Formula	Space group	System	measured	Theory	Result
orthorhombic Ga$_3$AlPAs$_3$	Pmm2	-	-	r²SCAN+D4	lowest zone-centre optic mode frequency (negative when imaginary) 76.77 cm^-1; direction-averaged optical dielectric constant 9.996; static refractive index n(0) averaged over directions 3.162
orthorhombic SrCaNi$_2$In$_4$	Amm2	-	-	r²SCAN	phonon energy at 50% accumulation of the 77 K electrical resistivity 11 meV
Sr3LaIn4	P4/mmm	-	-	r²SCAN	shear modulus 19.8 GPa; Young's modulus E 49.8 GPa; ν 0.26; ρ 5.45 g/cc; bulk modulus 34.6 GPa; elastic anisotropy index Aᵁ 2.4
monoclinic C$_4$H$_{14}$Na$_2$O$_9$S$_4$	Pc	-	-	r²SCAN+rVV10	elastic stiffness C46 -0.9 GPa
tetragonal BaIn$_2$Sn$_2$	I4/mmm	-	-	r²SCAN	tin 5s occupation number per atom 1.5; occupied Sn 5s band center relative to the Fermi level -7.07 eV; tin 5p occupation number per atom 2.8; occupied Sn 5p band center relative to the Fermi level -2.65 eV
tetragonal CaCuN	P4$_2$/mmc	-	-	TASK	calculated smallest valence-to-conduction band gap at the same k-point 0.711 eV
tetragonal LaRh$_2$Si$_2$N	I4/mmm	-	-	r²SCAN+D3(BJ)	calculated electronic band gap 0.00 eV
Ag3TaTe4	P-43m	-	-	r²SCAN+rVV10	c$_V$(298 K) 0.191 J g⁻¹ K⁻¹
Hf3Co2Cu	Cmmm	-	-	r²SCAN	D(E$_F$) 0.48 per eV per atom
tetragonal Ti$_2$Ni$_9$Ru	P4/mmm	-	-	r²SCAN	max. atomic-sphere spin moment m$_s$ 1.80 μB
rhombohedral Sn$_2$Pb$_2$SSe$_3$	R3m	-	-	HSE06	calculated smallest valence-to-conduction band gap at the same k-point 0.393 eV; hole effective mass (harmonic mean over directions) 0.129 m_e
CaRuO4	Pbcn	gap: own, wavelength: 248, period: 100, width: 30, height: 150	-	r²SCAN, with independent particles	n (film, λ = 248 nm) 2.15; film extinction coefficient at 248 nm 0.91
tetragonal MgCdS$_2$	I4$_1$/amd	at 300 K	-	r²SCAN	cubic-to-harmonic force ratio in percent at classical thermal displacements 21; four-phonon percentage of the total scattering rate of heat-carrying phonons 15; wave-like tunneling share of κ$_L$ in percent 13
tetragonal germanium disulfide	I$\bar{4}$2d	fluorine atom occupying a sulfur lattice site (FS)	-	HSE06	donor level (+/0) above E$_v$ 1.91 eV; donor ionization energy (+/0) 1.79 eV; acceptor ionization energy (0/−) 2.01 eV; acceptor level (0/−) below E$_c$ 1.69 eV
cubic Ga$_4$SbBi$_3$	P$\bar{4}$3m	-	-	SCAN	volume per atom 31.0 Å³ per atom
Cd4Hg3ZnS8	Pm	-	-	GGA-PBEsol	Voigt–Reuss–Hill shear modulus 18.31 GPa; Young's modulus (Voigt–Reuss–Hill average) 50.05 GPa; Poisson's ratio (Hill) 0.367
AgGa3As2Se2	P-4m2	O on As's site	-	HSE06	donor level (+/0) above E$_v$ 0.84 eV; donor ionization energy (+/0) 0.11 eV
MgCu2-type ZrW$_2$(110)/silicon carbide (110) (F$\bar{4}$3m)	-	-	-	r²SCAN+rVV10	minimum interfacial distance 2.06 Å; interface dipole -0.55 eV
Na3La3PaS8	R-3m	-	-	r²SCAN+rVV10 shifted to the HSE06 gap	ordinary index n$_o$ at 589 nm (E ⊥ c) 2.31; refractive index along the c axis at 589 nm 2.11
hexagonal Al$_4$SiC$_4$	-	(21$\bar{3}$0)-oriented surface, top layer Al$_3$C$_2$, then Al$_2$Si$_2$C$_4$	-	r²SCAN	position of filled surface states above the valence band edge 0.16 eV; bulk CBM minus lowest unoccupied surface-state energy 0.19 eV; mean in-plane tensile surface stress 1.0 N/m
monoclinic C$_6$H$_4$BrNO$_2$Pb	C2/c	-	-	r²SCAN+rVV10	energy offset between the first and second valence bands 0.11 eV
rhombohedral La$_3$Ni$_8$Al	R3m	-	-	r²SCAN	D(E$_F$) 0.57 per eV per atom
monoclinic Sr$_2$CaWO$_6$	-	-	band gap 3.6 eV (powder, diffuse reflectance)	HSE06	calculated direct band gap 4.70 eV
tetragonal ScPt$_7$Ge$_2$	I4/mmm	-	-	r²SCAN	D(E$_F$) 0.27 per eV per atom